DFT results

## amorphous hafnium oxynitride (N/(N+O) = 0.35)
r2SCAN results
remark: a learned potential made the glass
static dielectric constant: 23.2

## PbSiP2 [I-42d], (310) surface
r2SCAN+rVV10 results
remark: perhaps lowered by a distortion
surface energy: 0.75 J/m2

## Cd3ZnTe4 [P-43m], Te self-interstitial, in the growth that favours it most
r2SCAN+rVV10 with HSE06 band edges results
formation energy with Fermi level at valence band top (charge +3): 2.26 eV
formation energy with Fermi level at valence band top (charge +2): 1.64 eV
formation energy with Fermi level at valence band top (charge +1): 1.51 eV
formation energy with Fermi level at valence band top (charge 0): 1.85 eV
formation energy with Fermi level at valence band top (charge -1): 3.87 eV
formation energy with Fermi level at valence band top (charge -2): 5.48 eV

## AgRhTeO6 [P-31c]
r2SCAN results
plasma frequency: 0.83 eV
rms Fermi velocity: 0.94 ×10⁵ m/s
resistivity times mean free path: 72.3 ×10⁻¹⁶ Ω m²
lowest plasma frequency: 0.83 eV
highest plasma frequency: 0.85 eV
resistivity times mean free path along best axis: 71.6 ×10⁻¹⁶ Ω m²

## Zn2InGa3 [C2/m]
r2SCAN results
reflectance (450 nm): 78 %
reflectance (550 nm): 79 %
reflectance (633 nm): 78 %
reflectance (650 nm): 77 %

## a-Ta–O (28.6 at.% Ta and 71.4 at.% O), Se incorporated on the O site, mean over sites, Fermi level at the valence band's top, against trigonal Se and O2 molecules
r2SCAN results
remark: the same calculation in HSE06 failed its lab check; a learned potential made the glass
formation energy (charge +2): 0.60 eV
formation energy (charge +1): 2.90 eV
formation energy (charge 0): 4.46 eV
formation energy (charge -1): 8.16 eV

## PdAgAu2 [P4/mmm]
r2SCAN results
interband ε2 (3 eV): 12
interband ε2 (5 eV): 4.8

## BaSr2V2O8 [R-3m], (01-15) face, outermost layer 3 O, subsurface O
r2SCAN results
filled surface states above valence top: 0.20 eV
tensile surface stress averaged over directions: 0.8 N/m

## Cs2Pb(OH)6 [R-3]
r2SCAN results
hole mass (in the ab plane): 8.5 m_e
hole mass (along c): 4.2 m_e

## 2H-MoSe2 [P6_3/mmc]
r2SCAN+rVV10 results
bulk modulus: 48 GPa
experimental value: bulk modulus 45.7 GPa (2H, high-pressure X-ray diffraction)

## Sn3Ge5 [Cm], +3% biaxial strain in the (001) plane
r2SCAN results
density of states within about 0.2 eV of the Fermi level: 0.052 states/eV per atom
energy relative to the unstrained cell: 16.60 meV/atom
mean in-plane stress, positive in tension: 3.090 GPa

## Ca2InN [Cmcm], (0 1 1) face
LDA results
surface energy: 0.84 J/m2

## NbAgGa2 [P4/mmm]
r2SCAN results
field gradient Vzz (Nb): -0.02 ×10²¹ V/m²
field gradient Vzz (Ag): 9.62 ×10²¹ V/m²
field gradient's asymmetry (Ag): 0.00
field gradient Vzz (Ga): 9.42 ×10²¹ V/m²
field gradient's asymmetry (Ga): 0.42
quadrupole coupling size (Ga): 38.9 MHz

## Cs2Te5 [C2/m]
MS1 results
electron effective mass: 0.31 m_e

## Hf2ZrVSe8 [P2/m], neutral vacancy on the Hf sublattice (site 1 of 2), 24-atom cell
HSE06+D3(BJ) results
net spin moment of the cell: 1.194 μB
largest spin moment on one atom: 1.361 μB

## V2Fe4Al3 [P-3m1]
r2SCAN results
electrons per atom (filled shells, V 3d): 3.9
band centre from the Fermi level (filled shells, V 3d): -2.10 eV
electrons per atom (filled shells, Fe 3d): 6.9
band centre from the Fermi level (filled shells, Fe 3d): -2.25 eV
electrons per atom (filled shells, Al 3p): 2.6
band centre from the Fermi level (filled shells, Al 3p): -3.77 eV